formula; symmetry; case; theory; remark; result; experimental value
CaCl6K2; C2/m; -; r2SCAN+rVV10; -; "density-of-states mass of conduction electrons 25 m_0; Nc at 300 K 3.1e+21 per cm³; energy distance from the lowest conduction band to the next 2.64 eV; mh 6.9 m_0; m*_DOS,h 9.9 m_0; Nv at 300 K 7.8e+20 per cm³"; -
PdRh2Sr8; P-1; -; r²SCAN; -; "rhodium 4d occupation number per atom 9.0; DOS-weighted average of E − EF over occupied Rh 4d states -1.63 eV; palladium 4d occupation number per atom 9.8; DOS-weighted average of E − EF over occupied Pd 4d states -2.87 eV"; -
zinc-blende ZnSe; F-43m; -1.5% uniaxial strain along [001]; Stillinger-Weber (force field); -; "energy difference ΔE with respect to the unstrained lattice 0.970 meV/atom; axial stress under uniaxial loading (tensile positive) -0.903 GPa"; -
FNO; P212121; -; r2SCAN+rVV10; -; "C44 9.3 GPa; C55 7.2 GPa; C66 5.6 GPa"; -
SrPbWO6; P312; -; PET-OMat-S (machine-learned potential); -; minimum optical phonon frequency ω_min at the Γ point (imaginary modes negative) 50.54 cm^-1; -
rock-salt SSr; Fm-3m; cell and ions relaxed in r2SCAN+rVV10; r2SCAN+rVV10 with independent particles and r2SCAN+rVV10's gap, at 589 nm; -; "refractive index 2.25; birefringence Δn 0.000"; refractive index = 2.107 (at 589 nm, tabulated sodium D-line value)
Br8Ge2NaPu; P2/m; -; r2SCAN+rVV10 shifted to the HSE06 gap; -; "principal refractive index at 589 nm (38° from a) 2.09; refractive index nb at 589 nm 2.10; RI at 589 nm (38° from the c axis) 2.15"; -
CdGeIn2N4; I-42m; -; HSE06 with spin-orbit coupling; -; "bandgap calculated using HSE06 with SOC 1.16 eV; HSE06 spin splitting at the valence band maximum 0.000 meV; linear spin-splitting coefficient at the valence band maximum (HSE06) 0.04 eV Å; Rashba contribution to the spin texture at the valence band edge (HSE06) 0.00 %; CB-edge spin splitting Δc from HSE06 0.000 meV; HSE06 k-linear spin-splitting coefficient at the CBM 0.02 eV Å"; -
N2VW; P-62m; -; r²SCAN; -; formation energy per atom -0.88 eV/atom; -
Mg3S3Se2Zn2; R3m; -0.75% strain applied along the [1-100] axis; HSE06; -; calculated band gap 3.14 eV; -
BBiS4Sr; C2/m; -; rev-vdW-DF2; doubtful: it includes the strain energy of another functional's geometry; formation energy per atom -1.03 eV/atom; -
P63/mmc La(0001) on P-6m2 NbN(10-11); -; -; r2SCAN+rVV10; -; "work of separation W_sep 2.63 J m⁻²; shortest film–substrate distance 2.70 Å; work function of La minus that of NbN -0.32 eV"; -
Ba2CaMnSe4; P21/m; -; r²SCAN; -; V/N 29.6 Å^3/atom; -
Ga2SrTe4; Cccm; -; r2SCAN with spin–orbit coupling; The undoped crystal's own electrons and holes change the coefficient by 10 μV/K or more up to 10¹⁸ per cm³ at 600 K and up to 10¹⁹ at 900 K, and the second set's often at heavier doping and lower temperature too. Those values, of which some even have their sign reversed, hang on the gap, and on giving electrons and holes the same relaxation time. r2SCAN usually makes a gap too narrow. HSE06 gives these bands a gap of 0.85 eV; "Seebeck coefficient along a at zero doping and T = 600 K -115 μV K⁻¹; Seebeck coefficient along a at zero doping and T = 900 K -103 μV K⁻¹; undoped b-axis Seebeck coefficient at 300 K -503 μV K⁻¹; undoped b-axis Seebeck coefficient at 600 K -269 μV K⁻¹; undoped b-axis Seebeck coefficient at 900 K -190 μV K⁻¹"; -
ErTl; Pm-3m; -; r²SCAN; -; compression modulus 63 GPa; -
Ca2O6RhY; P21/c; -; r²SCAN; -; formation energy per atom -2.54 eV/atom; -